DFT results

## LaPtGe [P-6m2]
r2SCAN results
energy above hull: 30 meV/atom
cohesive energy: 5.67 eV/atom
states at Fermi level: 0.74 per eV per atom
unenhanced Sommerfeld coefficient: 5.22 mJ/(mol K²)
density: 9.78 g/cm³
formation energy with spin-orbit coupling: -1.166 eV/atom
observed: LaPtGe (I41md): Sommerfeld coefficient 7.11 mJ/(mol K²) (from 3.2 to 7.7 K, by heat capacity, on a polycrystal)

## monoclinic LaPt2Sn2 [P21/m, #11]
r2SCAN results
energy above hull: 0.0 meV/atom
cohesive energy: 5.35 eV/atom
states at Fermi level: 0.49 per eV per atom
unenhanced Sommerfeld coefficient: 5.80 mJ/(mol K²)
density: 11.17 g/cm³
formation energy with spin-orbit coupling: -0.965 eV/atom